Simulation summary

r2SCAN+U run on Ni3Mn(PO4)4 (Pm) finished: elastic constant C44 = 62.6 GPa, elastic constant C55 = 59.0 GPa, elastic constant C66 = 49.3 GPa, elastic constant C15 = -0.5 GPa, elastic constant C25 = -1.0 GPa, elastic constant C35 = -6.6 GPa
DFT-LDA run on hafnium zirconium carbide Hf2ZrC3 (No. 139), (110) surface, film thickness 6.9 Å finished: DOS within ~0.2 eV of EF = 0.184 states/eV per atom
r2SCAN+rVV10 run on ZTO glass (Sn:Zn = 65:35) (remark: a learned potential made the glass) finished: ρ = 6.379 g/cc, Young's modulus E = 118.647 GPa, mean number of nearest neighbours around a cation = 5.408, mean bond length ⟨d⟩ = 2.048 Å, formation energy = -1.706 eV/atom
r²SCAN run on Bi6Ca5O8Cl12(114) (No. 71) finished: surface energy γ = 0.54 J/m^2
r2SCAN+rVV10 run on manganese tantalum telluride MnTaTe (No. 216), (111) surface, spin-paired calculation (remark: may be polar) finished: surface energy γ = 2.03 J/m^2
r2SCAN+rVV10 shifted to the HSE06 gap run on C18H5F5 (No. 2) finished: RI at 589 nm (vibration direction 27° from a) = 1.54, refractive index (589 nm, 37° from c) = 1.81, n(589 nm) at 37° from the b axis = 3.69
MACE-MPA-0 (machine-learned potential) run on Ba2In2O5 (Ima2), -1% biaxial strain in the (001) plane finished: volume = 17.6 Å³ per atom [measured: unstrained Ba2In2O5 (Ima2): volume = 16.97 Å³/atom (diffraction)]
r2SCAN with HSE06 band edges run on zinc-blende GaAs, B_As, at the allowed chemical potentials that minimize its formation energy (remark: further charges may be stable) finished: formation energy (charge 0, Fermi level at VBM) = 2.70 eV, formation energy (charge -1, Fermi level at VBM) = 2.73 eV, formation energy (charge -2, Fermi level at VBM) = 2.85 eV
r2SCAN+rVV10 shifted to the HSE06 gap run on potassium dysprosium thulium telluride K2DyTmTe4 (No. 10) finished: long-wavelength index of refraction = 2.50, ε_inf = 6.23, 589 nm refractive index = 2.78, long-wavelength refractive-index anisotropy = 0.170, birefringence (λ = 589 nm) = 0.304, direct absorption onset at α = 1 μm⁻¹ = 2.93 eV
r²SCAN run on Lu2TeSeH2 (No. 187), superlattice period 2 + 2 finished: volume = 16.9 Å³ per atom
GGA-PBEsol run on BaLaPSe (R3m) finished: me* = 0.34 mₑ
r2SCAN+rVV10 run on C14H13N3OS (No. 2) finished: E_form = -0.09 eV/atom
r2SCAN+rVV10 run on LuSi2TaO8 (No. 82) (remark: doubtful) finished: me* = 5.42 mₑ
r²SCAN run on Ba-Sr-Ca compound Ba6SrCa2 (No. 69) finished: barium 5p occupation number per atom = 6.0, band center ε_5p − EF of occupied Ba states = -14.72 eV
r²SCAN run on silver indium aluminum oxide Ag2InAlO4 (No. 164), temp. 300 K finished: lattice thermal conductivity = 15 W/m-K, κ_lat without phonon-isotope scattering = 15 W/m-K, κph with boundary scattering for 100 nm grains = 9.9 W/m-K, lattice component of thermal diffusivity = 6.0 mm²/s, volumetric heat capacity at constant volume = 2.56 MJ/(m³ K), specific-heat-weighted anharmonic phonon linewidth in percent of frequency = 1.9
r2SCAN+rVV10 run on copper platinum chloride Cu2PtCl6 (No. 148) finished: electron affinity of an isolated layer = 5.23 eV, geometric thickness of one layer (without vdW radii) = 2.74 Å, strain ε of the layer when freed from the bulk = 0.5 %, interlayer spacing in the crystal = 5.70 Å, closest atomic contact between neighboring layers = 3.60 Å
GAM run on A15 Cr3Ru (Pm-3n) finished: volume = 12.2 Å³ per atom
r²SCAN run on L21 GaTiNi2 finished: bulk elastic modulus = 185 GPa
r²SCAN run on Fe-Ga compound Fe7Ga (No. 139) finished: average net Bader charge per Fe atom = 0.01 e, average net Bader charge per Ga atom = -0.09 e
r²SCAN run on scheelite-type TcKO4 (No. 88) finished: electric field gradient Vzz at K = -0.80 ×10²¹ V/m², ηQ(K) = 0.00, magnitude of e²qQ/h at the K site = 1.17 MHz, highest ν_NQR(K) = 0.586 MHz, electric field gradient Vzz at Tc = 1.57 ×10²¹ V/m², ηQ(Tc) = 0.00
N12 run on Ir-Pt-Al compound IrPtAl2 (No. 65) finished: lowest ω_opt(Γ) (< 0 if imaginary) = 16.39 cm^-1
r2SCAN+rVV10 with HSE06 band edges run on cubic BN (110)/Gd2O3 (110) stack (remark: 4f levels left out) finished: valence band offset ΔEv (positive if lower in Gd2O3) = 0.90 eV, conduction band offset ΔEc (positive if lower in Gd2O3) = 1.30 eV
r2SCAN+rVV10 run on cadmium beryllium telluride CdBeTe2 (No. 115) finished: density of states effective mass for electrons = 0.34 mₑ, effective DOS Nc (T = 300 K) = 4.9e+18 cm⁻³, splitting between the lowest and second-lowest conduction bands = 0.38 eV, hole effective mass mp* = 0.44 mₑ, m*_DOS,h = 1.0 mₑ, effective density of states for holes at room temperature = 2.5e+19 cm⁻³
r2SCAN shifted to the HSE06 gap with spin–orbit coupling run on potassium scandium uranium oxide K3ScU2O9 (No. 164) finished: direct absorption onset at α = 1 μm⁻¹ = 3.49 eV, calculated absorption onset energy minus bandgap = 0.13 eV, direct absorption onset at α = 10 μm⁻¹ = 4.34 eV, direct optical absorption coefficient α at λ = 589 nm = 0.00 per μm, maximum theoretical PV efficiency for a 0.5-micrometer-thick absorber (direct absorption only) = 1.2 %
r2SCAN+rVV10 with HSE06 band edges run on Fd-3m Ge(110) on C2/c ZrMo2O8(001) finished: valence band offset ΔEv (positive if lower in ZrMo2O8) = 3.75 eV, conduction band offset ΔEc (positive if lower in ZrMo2O8) = 0.0865 eV
HSE run on amorphous Y44Si34Al22 oxide (remark: a learned potential made the glass) finished: calculated bandgap energy with band tails included = 5.519 eV
r²SCAN run on Y-Pd-Ga compound YPdGa (No. 189) finished: ħω_p = 4.13 eV, Fermi-surface rms average of vF = 4.12 ×10⁵ m/s, λ × ρ0 = 13.7 ×10⁻¹⁶ Ω m², plasma frequency along the direction where it is lowest = 3.51 eV, largest intraband plasma frequency = 5.14 eV, ρλ product along the best axis = 9.08 ×10⁻¹⁶ Ω m²
DD-r2SCANH run on K2SiH6 (No. 225) finished: calculated min. direct gap = 5.014 eV
r²SCAN run on NbV2Al (Fm-3m) finished: √⟨u²⟩ per Cartesian component for Nb at 0 K = 0.033 Å, √⟨u²⟩ per Cartesian component for V at 0 K = 0.041 Å, √⟨u²⟩ per Cartesian component for Al at 0 K = 0.048 Å
r2SCAN+rVV10 run on C6H2N2S2 (P-1) finished: sulfur 3p occupation number per atom = 3.7, S 3p-band center vs. VBM (occupied states) = -4.29 eV
HSE run on sodium scandium chromium chloride NaScCrCl6 (No. 15) finished: calculated band gap = 3.16 eV
vdW-DF3-opt1 run on Mn6O (P-31m) finished: DOS within ~0.2 eV of EF = 1.120 states/eV per atom